DFT results

Calculations on a random solid solution of Pd₁.₅Pt₀.₅Al₃ in #164 with r²SCAN yield a ΔE_mix of -0.7 meV/atom, an Ω (regular solution model) of -0.009 eV per shared site, a crystal density of 7.06 g/cc and a relative volume deviation from Vegard's law of 0.0 %.
Calculations on trigonal Na₂Ba₆Nb₂O₉(PO₄)₂ in #164 with HSE06 yield a theoretical Eg^dir of 4.68 eV and a theoretical energy gap including spin-orbit interaction of 4.67 eV.
Calculations on CrSi in P213 with r²SCAN yield a volume per atom of 12.3 Å3/atom. When it is measured, the volume is 12.33 Å³/atom (diffraction).
Calculations on triclinic Li₄As₂O₇ in #2 with r²SCAN yield a highest lattice vibrational frequency of 956 1/cm, a highest LO phonon frequency at Γ of 956 1/cm, a phonon band center of 431 1/cm, a ΘD from the first moment of the phonon DOS of 827 K, a widest phononic band gap of 149 1/cm and a ZPVE of 80.2 meV/atom.
With r²SCAN+U, we obtain for monoclinic LiIn₂NpBr₆ in #14 a fully spin-polarised energy range at the top of the valence band of 0.38 eV and a conduction band edge splitting ΔEc between spin channels of 0.46 eV.
With r²SCAN+rVV10, we obtain for Rb2TaNiS4 in Fddd a mean energy of the filled sulfur 3p states measured from the valence band edge of -3.20 eV.
With LDA, we obtain for a neutral Pt interstitial in HfPt4Se10 in P-3m1 (45-atom cell) a N(E) within ~0.4 eV of EF of 0.235 states/eV per atom.
With HSE06+SOC, we obtain for hole carriers in orthorhombic BaYCuSe₃ in #63 a maximum S²σ/τ at 300 K for abs(S) ≥ 100 μV/K of 5.1 ×10¹⁰ W/(m K² s).
With r²SCAN+SOC, we obtain for electrons in CaS2O3·6H2O in P-1 a S at carrier concentration 1e+18 cm⁻³ and T = 900 K of -674 uV/K, a S at carrier concentration 1e+19 cm⁻³ and T = 900 K of -476 uV/K, a S at carrier concentration 1e+20 cm⁻³ and T = 900 K of -282 uV/K and a S at carrier concentration 1e+21 cm⁻³ and T = 900 K of -107 uV/K.
With r²SCAN+rVV10, we obtain for orthorhombic RbTbCdTe₃ in #63 (temperature: 300 K) a phonon frequency below which 50% of the heat is carried of 30 1/cm and a phonon frequency below which 90% of the heat is carried of 80 1/cm.
With HSE06, we obtain for orthorhombic C₈H₇ClO in #19 a theoretical energy band gap of 4.11 eV.
With r²SCAN, we obtain for orthorhombic MgCoNi in #38 a shear modulus G of 61 GPa and a Young modulus of 159 GPa.
Calculations on Ag2ScInS4 in I-4 with r²SCAN yield a maximum longitudinal piezoelectric stress coefficient of 0.29 C m⁻², a maximum longitudinal piezoelectric strain constant of 9.0 pC/N, a max. shear d coefficient of 17.5 pC/N, an absolute value of the hydrostatic piezoelectric charge coefficient of 0.0 pC/N, a max. longitudinal piezo voltage constant g of 106 mV m/N and a largest squared thickness coupling factor of 1.2 %.
Calculations on Cs2Li2SnBr6 in C2/m with r²SCAN+rVV10 yield a mean Cs Bader volume of 41.3 Å3, a mean Li Bader volume of 4.1 Å3, a mean Sn Bader volume of 23.3 Å3 and a mean Br Bader volume of 45.3 Å3.
With r²SCAN, we obtain for monoclinic LiAgGaF₅ in #15 a hull distance of 7 meV/atom, a crystal binding energy relative to isolated atoms of 4.02 eV/atom and a crystal density of 4.61 g/cc.
With r²SCAN with HSE06 band edges, we obtain for interstitial H in 2H-SiC in P63mc (in the growth that favours it most) a formation energy at the VBM for charge state +1 of 1.42 eV, a formation energy at the VBM for charge state 0 of 3.71 eV and a formation energy at the VBM for charge state -1 of 5.00 eV.
Calculations on orthorhombic ScHfPd₂Al₄ in #38 with r²SCAN yield an electronic density of states at the Fermi level N(EF) of 0.21 per eV per atom.
With PET-OMat-S (machine-learned potential), we obtain for tetragonal W₂Co₆Al₃Cu in #107 a bulk elastic modulus of 202 GPa.
With r²SCAN, we obtain for Sr2IrO5 in Pnma a minimum Ir–O interatomic distance of 1.86 Å and a minimum Sr–O interatomic distance of 2.45 Å.
With phonons alone in r²SCAN, at 300 K, we obtain for rhombohedral V₃Be₇Si₂ in #160 an electron mean free path λ at 300 K (r2SCAN) of 5.9 nm.
Calculations on monoclinic PtPdSe₄ in #12 (under biaxial strain of +1.5% in the (100) plane, other dimensions fixed) with r²SCAN+D3(BJ) yield a lowest Γ-point phonon frequency excluding acoustic modes (imaginary reported as negative) of 88.51 1/cm.
With r²SCAN, we obtain for Ni5AlSb in P4/mmm a shear modulus G of 68.1 GPa, a Young modulus of 180 GPa, a ν of 0.32, a crystal density of 8.15 g/cc, a bulk modulus under hydrostatic loading of 167 GPa and a universal anisotropic index of 1.5.
Calculations on orthorhombic RbAg₄Cl₇ in #71 with r²SCAN+rVV10 yield a ħω_p (intraband, unscreened) of 2.67 eV, an unscreened plasma energy (minimum over polarisation directions) of 0.22 eV, a position of the lowest plasmon resonance of 1.98 eV, a transparency bandwidth above the plasmon resonance of 2.93 eV, a plasmonic figure of merit −ε′/ε″ at 633 nm of 0.01 and a solar-weighted absorptance of an optically thick sample of 58 %.
With r²SCAN, we obtain for Ca3N2 in R-3c (at 600 K) a κL along a of 3.6 W m⁻¹ K⁻¹, a b-direction phonon thermal conductivity kph of 3.6 W m⁻¹ K⁻¹ and a phonon thermal conductivity parallel to c of 4.2 W m⁻¹ K⁻¹.
With r²SCAN, we obtain for tetragonal CaY₂GaO in #123 an EFG tensor eigenvalue Vzz for Ca of -2.40 ×10²¹ V/m², an EFG asymmetry parameter η at the Ca site of 0.00, a Ca quadrupolar coupling magnitude of 2.37 MHz, a highest nuclear quadrupole resonance frequency of calcium of 0.507 MHz, an EFG tensor eigenvalue Vzz for Y of -5.65 ×10²¹ V/m² and an EFG asymmetry parameter η at the Y site of 0.80.
Calculations on monoclinic Ca₄MgRu in #15 with r²SCAN yield a Ca 3d projected DOS at the Fermi level (states/eV per Ca atom) of 0.47 and a Ru 4d projected DOS at the Fermi level (states/eV per Ru atom) of 0.77.
Calculations on monoclinic W₂Pt₂AlCu in #11 ((2,2) superlattice) with EAM (force field) yield a G_VRH of 39.61 GPa, a Hill Young's modulus EH of 108.4 GPa, a νH of 0.369, a vL (polycrystal) of 3.523 km/s, an isotropic aggregate VS of 1.607 km/s and a Debye temperature derived from elastic moduli of 217.2 K.
Calculations on tetragonal Sr₂Ir₄Ga₃Sn in #115 with r²SCAN yield a reflectivity for light of wavelength 450 nm of 55 %, a reflectivity for light of wavelength 550 nm of 61 %, a reflectivity for light of wavelength 633 nm of 60 % and a reflectivity for light of wavelength 650 nm of 60 %.
With r²SCAN+rVV10, we obtain for C32H30Si2 in P-1 an elastic constant C11 of 11.8 GPa, an elastic constant C12 of 7.2 GPa, an elastic constant C13 of 6.5 GPa, an elastic constant C22 of 15.5 GPa, an elastic constant C23 of 6.7 GPa and an elastic constant C33 of 16.3 GPa.
Calculations on tetragonal Ti₂TaIn in #123 with PBEsol yield an elastic stiffness constant C13 of 96.61 GPa, an elastic stiffness constant C33 of 165.7 GPa, an elastic stiffness constant C44 of 87.67 GPa, a Drude plasma energy ħω_p averaged over directions of 4.389 eV, a free-carrier plasma energy in the ab plane of 4.873 eV and a c-axis unscreened plasma energy of 3.208 eV.
Calculations on Cr_Ba in orthorhombic Ba₂Sn in #62 (4c site (0.15, 0.25, 0.58), most favorable growth conditions for this defect) with r²SCAN with HSE06 band edges (remark: further charges may be stable) yield a formation energy at the VBM for charge state +2 of 2.15 eV, a formation energy at the VBM for charge state 0 of 1.84 eV, a formation energy at the VBM for charge state -1 of 1.93 eV and a formation energy at the VBM for charge state -2 of 2.77 eV.
With HSE06, we obtain for triclinic C₈H₁₁N₄NaO₈ in #2 a theoretical energy band gap of 3.89 eV.